Within HISS, Sn3GeSi in R3m is found to have a calculated electronic band gap of 0.28 eV.

Within DFT-HSE06, CaAu₄Sn in F4̄3m is found to have a calculated electronic band gap of 0.00 eV.

Within optB88-vdW, WPd₂ in Immm (+3% (001) biaxial strain) is found to have a calculated electronic band gap of 0.00 eV.

SiO₂ in Cm was studied in DFT-HSE06, where its calculated electronic band gap equals 7.41 eV. Experimentally, SiO2 (phase not stated) has a band gap of 9.0 eV (300 K).

Within r2SCAN with spin-orbit coupling, Pb₅S₂I₆ in C2/m (geometry: r2SCAN-rVV10) is found to have a calculated electronic band gap of 1.60 eV. In experiments on it, the band gap is 1.73 eV (diffuse reflectance).

SrBiO₂Br in Cmcm was studied in DFT-HSE06, where its calculated electronic band gap equals 4.25 eV.

Within DFT-HSE06, beta-La₂WO₆ is found to have a calculated electronic band gap of 4.77 eV.

HfB2O5 in P21/c was studied in DFT-HSE06, where its calculated electronic band gap equals 6.27 eV.

SrCO3 in R3m was studied in DFT-HSE06, where its calculated electronic band gap equals 6.26 eV.

Cu3Au-type TaIr₃ was studied in HISS, where its calculated electronic band gap equals 0.00 eV.

InHfSbO₆ in P3̄1c was studied in DFT-HSE06, where its calculated electronic band gap equals 3.97 eV.

PdSn₃P₄ in Amm2 was studied in DFT-r2SCAN, where its calculated electronic band gap equals 0.00 eV.

HfSeS in P3m1 was studied in r2SCAN+rVV10, where its calculated electronic band gap equals 1.00 eV.

SrNiTeO6 in P312 (+3.6% biaxial strain in the (0001) plane) was studied in DFT-r2SCAN, where its calculated electronic band gap equals 1.48 eV.

Within DFT-r2SCAN, the (010) face of WMo in Amm2 (6.7 Å thick layer) is found to have a calculated electronic band gap of 0.00 eV.

MgV₂O₄ in P1̄ was studied in DFT-HSE06, where its calculated electronic band gap equals 2.52 eV.

LaBrClI in Pm (1/1 superlattice) was studied in DFT (LDA), where its calculated electronic band gap equals 2.88 eV.

PrAsSe in P4/nmm was studied in DFT-HSE06 (remark: 4f levels left out), where its calculated electronic band gap equals 0.00 eV.

Within DFT-HSE06, K2AgUCl8 in P2/m is found to have a calculated electronic band gap of 1.99 eV.

SiGe₇ in R3 was studied in DFT-HSE06, where its calculated electronic band gap equals 0.00 eV.

Within LAK, Hg₂Ga₃AlIn₂ in Immm is found to have a calculated electronic band gap of 0.00 eV.

Within DFT-HSE06, Mg₄Pt₂PdIn in R3̄m (same cell size and shape as Mg₄Pt₂PdAg) is found to have a calculated electronic band gap of 0.00 eV.

SrIr₂O₄ in Pnma was studied in DFT-r2SCAN, where its calculated electronic band gap equals 1.18 eV.

Within DFT-HSE06, CsRb₂KI₄ in P2/m is found to have a calculated electronic band gap of 4.89 eV.